Formula; Symmetry; System; observed; Method; Remark; Result
NaCuZrS3; Cmcm; -; -; r2SCAN; -; volume 19.6 Å³/atom
LaIr5P2; Immm; -; -; r2SCAN; -; "mean Bader basin volume (La) 18.4 Å³; mean Bader basin volume (Ir) 17.1 Å³; mean Bader basin volume (P) 11.8 Å³"
MnFe2Ge3; Cmmm; neutral germanium vacancy defect, 2b position, fractional coordinates (0.5, 0, 0), germanium-rich conditions; -; r2SCAN; -; "unrelaxed formation energy 2.14 eV; change of net moment 1.6 μB"
NiIr2Pd; R-3m; -; -; r2SCAN; -; magnetic moment 0.15 μB/atom
Zr2RuPt5; Pbam; -; -; r2SCAN; -; "field gradient Vzz (Zr) 0.39 ×10²¹ V/m²; quadrupole coupling size (Zr) 1.65 MHz; highest NQR line (Zr) 0.462 MHz"
K4CdAsP; R3m; -; -; r2SCAN+rVV10; -; "energy above hull 0.0 meV/atom; cohesive energy 2.16 eV/atom; density 2.44 g/cm³"
ZrV2B2; I4/mmm; (100) facet, film 5.1 angstroms in thickness; -; r2SCAN; -; "density of states within about 0.2 eV of the Fermi level 0.617 states/eV per atom; spin polarisation near the Fermi level -13.95 %; largest spin moment on one atom 1.237 μB"
SrCu4Sn2; I4/mcm; (101) facet, film 11.2 angstroms in thickness; -; r2SCAN; -; density of states within about 0.2 eV of the Fermi level 0.369 states/eV per atom
AlAsO3; R-3; -; -; r2SCAN+D4; -; "exfoliation energy 14.7 meV/Å²; depth of a free layer's highest filled level below the vacuum's 6.14 eV; net moment of a free layer 0 μB per nm²; calculated excess of a free layer's least direct gap over its band gap 0.44 eV; calculated excess of a free layer's band gap over the crystal's 0.97 eV"
defect chalcopyrite HgAl2Se4; -; aluminum interstitial, at the allowed chemical potentials that minimize its formation energy; -; r2SCAN with HSE06 band edges; further charges may be stable; formation energy with Fermi level in mid gap 0.69 eV
SrAuSbTe3; P2_1/m; -; -; r2SCAN+rVV10; -; "elastic constant (C44) 17.7 GPa; elastic constant (C55) 16.4 GPa; elastic constant (C66) 33.5 GPa; elastic constant (C15) -3.7 GPa; elastic constant (C25) -1.8 GPa; elastic constant (C35) 0.3 GPa"
Yb2AmNbO6; Pc; -; -; r2SCAN; One compound that might be among its lowest competing phases, Yb5Am11O24 (structure by analogy, space group P1, with 40 atoms in its primitive cell), went uncalculated, so the energy above the hull may be too low; energy above hull 21 meV/atom
C10H10CuN4O6; P21/c; -; -; r2SCAN+rVV10; -; hole mass (along a) 11 m_e
PuO2(OH)2; C2/m; -; -; r2SCAN+rVV10 shifted to the HSE06 gap; -; "onset of direct absorption at 1 per μm 3.23 eV; calculated onset above band gap 0.09 eV; onset of direct absorption at 10 per μm 3.98 eV; direct absorption at 589 nm 0.00 per μm; efficiency of an ideal solar cell 0.5 μm thick by direct absorption 2.4 %"
AgZnVO4; I-4; antisite zinc on the silver sublattice; -; r2SCAN with HSE06 band edges; further charges may be stable; "unpaired electrons (charge +1) 0.00; unpaired electrons (charge 0) 1"
Y3Pt2Si4; C2/m; -; -; r2SCAN; -; "elastic constant (C44) 64.4 GPa; elastic constant (C55) 76.7 GPa; elastic constant (C66) 59.6 GPa; elastic constant (C15) -28.7 GPa; elastic constant (C25) -19.0 GPa; elastic constant (C35) -33.7 GPa"
KBi4F13; I-4; K vacancy; -; r2SCAN with HSE06 band edges; further charges may be stable; "transition level above valence band (0/-1) 1.25 eV; transition level below conduction band (0/-1) 5.35 eV"
C17H11FN4O3S2; P-1; -; -; r2SCAN+rVV10; -; "mean Bader charge (C) 0.22 e; mean Bader charge (H) 0.10 e; mean Bader charge (O) -0.73 e; mean Bader charge (N) -0.60 e; mean Bader charge (S) 0.19 e; mean Bader charge (F) -0.69 e"
Co3Ni3Ir; P6_3/m; -; -; r2SCAN; -; "plasma frequency 3.71 eV; rms Fermi velocity 2.59 ×10⁵ m/s; resistivity times mean free path 13.2 ×10⁻¹⁶ Ω m²; lowest plasma frequency 3.45 eV; highest plasma frequency 4.18 eV; resistivity times mean free path along best axis 11.0 ×10⁻¹⁶ Ω m²"
Ba2Cu(AsO4)2; C2/m; -; -; r2SCAN+U; -; mean spins with what they induce (Cu) 1 μB
Ag4O3; C2/c; -; -; HSE06; -; "sizes of the largest moments within atomic spheres (Ag) 0.37 μB; sizes of the largest moments within atomic spheres (O) 0.34 μB"
CaGeAs2O8; C2/m; -; -; PBEsol; -; formation energy -1.71 eV/atom
CaZrO3; R-3c; -; CaZrO3 (Pm-3m): volume = 12.99 Å³/atom (diffraction); r2SCAN; -; volume 13.2 Å³/atom
Ag3Hf2F14; P-1; -; -; r2SCAN; -; magnetic moment 0.00 μB/atom